r²SCAN run on Mn3B (space group I4/mcm) finished: cell volume per atom = 10.8 Å³ per atom
rSCAN run on ZB GaAs, +1.2% axial strain in the [110] direction finished: cell volume per atom = 23.1 Å³ per atom; vs experiment: unstrained GaAs (F-43m): volume 22.59 Å³/atom (diffraction)
r2SCAN+rVV10 run on Ti₆Si₂B (space group No. 189) finished: cell volume per atom = 14.5 Å³ per atom; vs experiment: volume 14.86 Å³/atom (diffraction)
r²SCAN run on K (space group No. 229), at a pressure of 3 GPa finished: cell volume per atom = 50.8 Å³ per atom; vs experiment: K (Im-3m) at ambient pressure: volume 75.62 Å³/atom (diffraction)
r2SCAN+U run on Li2TiSiO5 (space group P-1), no spin finished: cell volume per atom = 10.6 Å³ per atom
r2SCAN+D4 run on N₃O₅F (space group No. 1) finished: cell volume per atom = 13.4 Å³ per atom
PBE run on rock-salt TiN (space group Fm-3m), +2.4% uniaxial strain along [001] finished: cell volume per atom = 9.7 Å³ per atom; vs experiment: unstrained TiN (Fm-3m): volume 9.49 Å³/atom (diffraction)
r2SCAN+rVV10 run on ZnCo₄S₅ (space group No. 160) finished: cell volume per atom = 18.1 Å³ per atom
r²SCAN run on Re₆Co₆Be (space group No. 166) finished: cell volume per atom = 12.1 Å³ per atom
r2SCAN+rVV10 run on KTl₂NbTe₄ (space group No. 121) finished: cell volume per atom = 36.0 Å³ per atom
r²SCAN run on cubic double perovskite Ba₂MgWO₆ finished: cell volume per atom = 13.4 Å³ per atom; vs experiment: volume 13.32 Å³/atom (diffraction)
r²SCAN run on Li3BiN2 (space group Cm) finished: cell volume per atom = 15.7 Å³ per atom